First-principles data

crystal & space group & case & functional & remark & result & measured \\
\hline
Nb6N7 & R-3 & - & DFT-PBEsol & - & modulus of rigidity (G) 163 GPa; elastic modulus (E) 412 GPa & - \\
Sr$_{3}$Sn$_{5}$O$_{12}$ & Ia-3d, #230 & - & DFT-r2SCAN & - & heat of formation -2.13 eV atom⁻¹ & - \\
Ge$_{2}$S$_{3}$ & Pnma, #62 & - & r2SCAN+rVV10 & - & average Bader volume of Ge 15.3 Å^3; average Bader volume of S 24.3 Å^3 & - \\
SmNi₄Sn₂ & I4/mcm, tetragonal & - & DFT-r2SCAN & - & optical reflectivity R at 450 nm 43 %; optical reflectivity R at 550 nm 45 %; optical reflectivity R at 633 nm 51 %; optical reflectivity R at 650 nm 52 % & - \\
FePaSi2O8 & I-4m2 & - & r2SCAN+U & - & n(Fe 3d) per atom summed over filled states 5.6; normalized first moment of the occupied Fe 3d projected density of states about the VBM -6.27 eV; n(Pa 6d) per atom summed over filled states 1.6; normalized first moment of the occupied Pa 6d projected density of states about the VBM -3.70 eV; n(Pa 5f) per atom summed over filled states 1.4; normalized first moment of the occupied Pa 5f projected density of states about the VBM -2.26 eV & - \\
Pt$_{3}$Cu$_{2}$Zn & P-3m1, #164 & - & DFT-r2SCAN & - & theoretical electronic band gap 0.00 eV & - \\
tin tungstate (SnWO$_{4}$) & Pnna, #52 & hole-type charge carriers & HSE06 + SOC & - & Seebeck coefficient (1e+18 cm⁻³ doping, 600 K) 771 uV/K; Seebeck coefficient (1e+19 cm⁻³ doping, 600 K) 572 uV/K; Seebeck coefficient (1e+20 cm⁻³ doping, 600 K) 374 uV/K; Seebeck coefficient (1e+21 cm⁻³ doping, 600 K) 177 uV/K & - \\
PZT 80/20 (Pb$_{5}$Zr$_{4}$TiO$_{15}$) & Cm, #8 & - & r2SCAN shifted to the HSE06 gap & - & RI (long-wavelength limit) 2.30; ε$_{∞}$ 5.29; optical constant n at 589 nm 2.38; long-wavelength refractive-index anisotropy 0.054; optical anisotropy Δn (589 nm) 0.065; Abbe value 23 & - \\
Cu$_{2}$Nb$_{8}$O$_{21}$ & C2/m, #12 & - & GW (G0W0 from r2SCAN) & - & Z(VBM) 0.58; renormalisation factor Z at the conduction-band minimum 0.75 & - \\
beta-technetium trichloride & - & - & DFT-HSE06 & - & magnitude of the largest Tc magnetic moment within atomic spheres 0.84 μB & - \\
La$_{2}$MgGeO$_{6}$ & R-3, #148 & Ni$_{Mg}$ & r2SCAN with HSE06 band edges & further charges may be stable & full width at half maximum of the emission band at 300 K for electron capture at charge +2 0.65 eV & - \\
La$_{2}$ONAt & C2/m, #12 & - & r2SCAN+rVV10 & - & average Bader volume of La 21.6 Å^3; average Bader volume of O 14.6 Å^3; average Bader volume of N 18.4 Å^3; average Bader volume of At 47.5 Å^3 & - \\
C$_{14}$H$_{13}$BrF$_{4}$N$_{2}$O & P-1, #2 & - & DFT-HSE06 & - & theoretical electronic band gap 4.08 eV & - \\
Pb$_{5}$GeCl$_{12}$ & C2/m, #12 & - & r2SCAN+rVV10 & - & hull distance 98 meV/atom; atomization energy per atom 3.24 eV atom⁻¹; D$_{calc}$ 4.81 g/cm³; spin-orbit-corrected formation energy per atom -1.194 eV atom⁻¹ & - \\
bismuth selenite (Bi$_{2}$(SeO$_{3}$)$_{3}$) & P2$_{1}$/c, #14 & N$_{O}$, 4e site (0.49, 0.03, 0.3) & r2SCAN with HSE06 band edges & - & zero-phonon transition energy for electron capture by the q = 0 defect 3.24 eV; E$_{rel}$ (e⁻ capture at q = 0) 1.16 eV; average vibrational quantum for electron capture by a centre of charge 0 46 meV; lower bound to the Huang-Rhys S factor for electron capture at a centre in charge state 0 25.4; classical barrier for nonradiative electron capture in the 0 charge state 0.93 eV; PL peak position for radiative electron capture by the 0 charge state 2.08 eV & - \\
Rb$_{2}$Pb$_{3}$I$_{8}$ & C2/m, #12 & - & r2SCAN+rVV10 & - & hull distance 42 meV/atom; atomization energy per atom 2.75 eV atom⁻¹; D$_{calc}$ 4.77 g/cm³; spin-orbit-corrected formation energy per atom -0.947 eV atom⁻¹ & - \\
a-Si$_{0.73}$Al$_{0.17}$Ge$_{0.1}$O$_{1.915}$ & - & - & r2SCAN+rVV10 & a learned potential made the glass; the cells have voids & dielectric constant (electronic part) 2.26; static dielectric constant κ 4.36 & - \\
Ca5Au2 & P-1 & Sr substituting for Ca (3-fold site), 1 in 20 & DFT-HSE06 & - & average DOS within approximately ±0.4 eV of the Fermi level 0.655 states/eV per atom & - \\
Ba$_{4}$InSn & C2/c, #15 & 119Sn Mössbauer spectrum & DFT-r2SCAN & - & Sn Mössbauer isomer shift with respect to CaSnO$_{3}$ or SnO$_{2}$ 1.97 mm/s; electric quadrupole splitting at the tin nucleus -1.09 mm/s; principal EFG component V$_{zz}$ at the Sn site 13.1 ×10²¹ V/m²; asymmetry parameter of the electric field gradient at Sn 0.24 & - \\
Ba$_{4}$Y$_{3}$LuO$_{10}$ & Cm, #8 & - & MACE-MPA-0 (machine-learned potential) & - & cell volume per atom 19.0 Å³ per atom & - \\
Ta$_{5}$CoSi$_{2}$ & P-4m2, #115 & in the V$_{5}$CoSi$_{2}$ lattice & MS0 & - & average DOS within approximately ±0.2 eV of the Fermi level 0.445 states/eV per atom & - \\
LiV2I6 & C2 & - & r2SCAN+U+rVV10 & - & hull distance 0.0 meV/atom; D$_{calc}$ 4.94 g/cm³; spin-orbit-corrected formation energy per atom -0.806 eV atom⁻¹ & - \\
ScMoCrMn3 & P63mc & u: 6.0, double counting: fixed, bands: r2scan, kelvin: 600 & r2SCAN+DMFT at 600 K with U = 6 eV and a fixed double counting, paramagnetic & - & band gap of the paramagnetic state from DMFT 0.0 eV; largest long-lived local moment along one axis in paramagnetic DMFT 0.92 μB; largest instantaneous local magnetic moment along one axis from DMFT 2.30 μB & - \\
Na2Pd(SeO4)2 & P-1 & - & DFT-r2SCAN & - & effective hole mass along a direction 14° from the a axis 6.8 m0; hole effective mass at 20° from the normal to the ac plane 24 m0 & - \\
AgCd$_{2}$GaS$_{4}$ & Pmn2$_{1}$, #31 & - & DFT-PBEsol & - & cell volume per atom 22.8 Å³ per atom & volume 23.30 Å³/atom (293 K, diffraction) \\
BaAgSe2 & P4/mmm & - & r2SCAN+rVV10 & - & principal EFG component V$_{zz}$ at the Ag site 6.84 ×10²¹ V/m²; asymmetry parameter of the electric field gradient at Ag 0.00; principal EFG component V$_{zz}$ at the Ba site -3.29 ×10²¹ V/m²; asymmetry parameter of the electric field gradient at Ba 0.00; magnitude of C$_{Q}$(Ba) 18.8 MHz; highest Ba NQR frequency 9.39 MHz & - \\
a-O$_{0.6667}$Zr$_{0.3333}$ & - & C$_{O}$ & DFT-HSE06 & this method missed its lab check; a learned potential made the glass & std. dev. over sites, vertical level vs. VBM, +2 → +1 0.34 eV; std. dev. over sites, vertical level vs. VBM, +1 → +2 0.41 eV; std. dev. over sites, vertical level vs. VBM, +1 → 0 0.40 eV; std. dev. over sites, vertical level vs. VBM, 0 → +1 0.25 eV; std. dev. over sites, vertical level vs. VBM, -1 → 0 0.16 eV; std. dev. over sites, vertical level vs. VBM, -1 → -2 0.19 eV & - \\
Be$_{2}$Zn$_{2}$TeS$_{3}$ & Cm, #8 & - & DFT-HSE06 & - & theoretical electronic band gap 2.98 eV & - \\
ScAuIn$_{2}$ & P4/mmm, #123 & - & DFT-r2SCAN & - & ħω_p 5.91 eV; root-mean-square Fermi velocity 7.89 ×10⁵ m/s; bulk resistivity × electron mean free path 11.6 ×10⁻¹⁶ Ω m²; lowest Drude plasma frequency 5.58 eV; highest plasma frequency ω$_{p}$ in any direction 6.07 eV; ρλ product along the best axis 11.0 ×10⁻¹⁶ Ω m² & - \\
Ni3B & P21/m & - & DFT-r2SCAN & - & elastic modulus c$_{46}$ 8.1 GPa & - \\
Sr$_{2}$Ag$_{2}$Zn & C2/m, #12 & - & DFT-r2SCAN & - & density of states at the Fermi level 0.46 per eV per atom & - \\
C$_{38}$H$_{20}$N$_{4}$O$_{2}$ & P-1, #2 & - & r2SCAN+rVV10 & - & theoretical smallest direct band-gap energy E$_{g}$,dir 0.93 eV & - \\